We ran BLYP+D3(BJ) on sodium lithium antimonide (Na3Li3Sb2) (No. 187) and found that its formation energy per atom is -0.6 eV atom⁻¹.
When erbium molybdenum carbide (ErMoC2) (No. 62) is calculated with r2SCAN meta-GGA, the formation energy per atom is -0.4 eV atom⁻¹.
We ran r2SCAN meta-GGA on rubidium potassium yttrium fluoride (Rb2KYF6) (No. 148) and found that its formation energy per atom is -3.6 eV atom⁻¹.
When rutile GeO2 (P42/mnm) is calculated with PBE0, the formation energy per atom is -1.7 eV atom⁻¹. In the lab, GeO2 (P42/mnm) shows a formation enthalpy of -580.1 kJ/mol (298.15 K).
When the Cu-Co-Sn compound Cu2CoSn (No. 63) is calculated with SevenNet-0 (machine-learned potential), the formation energy per atom is 0.0 eV atom⁻¹.
When Ca4Cu3In2P5 (P-6m2) is calculated with HSE06 hybrid DFT, the formation energy per atom is -0.9 eV atom⁻¹.
When lead mercury fluoride (PbHg2F6) (No. 71) is calculated with r2SCAN meta-GGA, the formation energy per atom is -1.9 eV atom⁻¹.
When WB2Se2S2 (P3m1) is calculated with rev-vdW-DF2, the formation energy per atom is -0.5 eV atom⁻¹.